Simulation summary

Bi1 In1 S3 Sb2 Te3 (No. 6) by DFT-r2SCAN → median optical excitation energy 2.413 eV
Au1 Ga3 Zr2 (No. 166), +1.2% equibiaxial strain in (11-20) by PET-MAD-S 1.6 (machine-learned potential) → cell volume per atom 17.6 Å³/atom
monoclinic Cu2SiS3, Fe replacing Si by r²SCAN, against HSE06's band edges → acceptor energy level EA measured from the top of the valence band 0.21 eV, deepest defect level measured from the nearest band edge 0.60 eV, defect emission peak energy 1.76 eV, classical capture barrier height in the configuration coordinate diagram 7.53 eV
orthorhombic Ta3N5, interstitial N by DFT-HSE06 → (+/0) level relative to the valence band maximum 1.15 eV, (+/0) level's depth below the conduction band minimum 1.09 eV, (0/-) level relative to the valence band maximum 2.11 eV, (0/-) level's depth below the conduction band minimum 0.12 eV
BaMg2Sb2 (0001) [P-3m1] deposited on LaSeF (0001) [P63/mmc] by r²SCAN+rVV10 → work per unit area to separate the interface into two free surfaces 0.69 J/m^2, minimum interfacial distance 1.92 Å, dipole potential step across the interface 0.58 eV
Cu4 Hg1 (No. 87) by PBEsol+D3 → calculated band gap 0.00 eV
C18H10Cl2O2S2 (No. 2), at 2 GPa by r²SCAN+D3(BJ) → unit-cell parameter a 3.628 Å, b-axis lattice constant 8.497 Å, c lattice constant 10.97 Å, theoretical density 1.941 g/cm³, ⟨dNN⟩ 1.264 Å, shortest O nearest-neighbour distance 1.225 Å [measured: C18H10Cl2O2S2 (P-1): a = 3.861, b = 8.825, c = 11.232 Å (single crystal, 130 K, single-crystal X-ray diffraction, on the paper's own axes)]
Ca1 O12 P4 Sn1 (No. 15) by DFT-r2SCAN → n(Sn 5s) per atom summed over filled states 1.9, band center ε_5s − E_VBM of occupied Sn states -3.29 eV, n(Sn 5p) per atom summed over filled states 0.8, band center ε_5p − E_VBM of occupied Sn states -5.27 eV, n(P 3p) per atom summed over filled states 1.1, band center ε_3p − E_VBM of occupied P states -6.81 eV
chalcopyrite MgSiAs2 by Boltzmann equation in r²SCAN → relative coherence contribution to the lattice thermal conductivity at 300 K (BTE, r2SCAN) 0.61 %, max/min LTC anisotropy at 300 K (DFT-r2SCAN + BTE) 1.02, κ_lat along the lowest-conductivity axis (T = 300 K, r²SCAN) 20.9 W/(m·K), average phonon broadening relative to mode frequency at 300 K from the BTE with the r2SCAN functional 0.53 %, directionally averaged lattice thermal conductivity κL at 300 K from the r2SCAN phonon BTE 21.06 W/(m·K)
Hf1 Mn6 Sn6 (No. 191), (0001) face, terminated by 2 Sn, with Sn beneath by DFT-r2SCAN → work function 4.51 eV
Au2 Ba1 Sn2 (No. 139) by DFT-r2SCAN → mean Bader effective charge QB of Ba 1.34 e, mean Bader effective charge QB of Au -0.96 e, mean Bader effective charge QB of Sn 0.29 e
Cd1 Mg1 Se2 (No. 115) by DFT-r2SCAN → minimum optical phonon frequency ω_min at the Γ point (imaginary modes negative) 40.54 cm-1, average ε∞ 5.203, orientationally averaged refractive index in the long-wavelength limit 2.281
Ba3SiO5 (112) [I4/mcm]/CdSe (110) [F-43m] interface by r²SCAN+rVV10 with HSE06 band edges → valence band offset (Ba3SiO5 relative to CdSe) 0.45 eV, conduction band offset (Ba3SiO5 relative to CdSe) 3.99 eV
Se2 Ta1 (No. 14) by DFT (LDA) → electronic density of states near the Fermi level (within about 0.4 eV) 0.492 states/eV per atom
C2 Sc4 Sn1 Te1 (No. 187) by DFT-r2SCAN → electronic density of states N(EF) with SO coupling 0.43 per eV per atom
Co1 O6 Sr3 Zn1 (No. 15), (001) face, O-terminated, with Co beneath, from the bulk band edges by DFT-HSE06 → E_vac − E_CBM 4.17 eV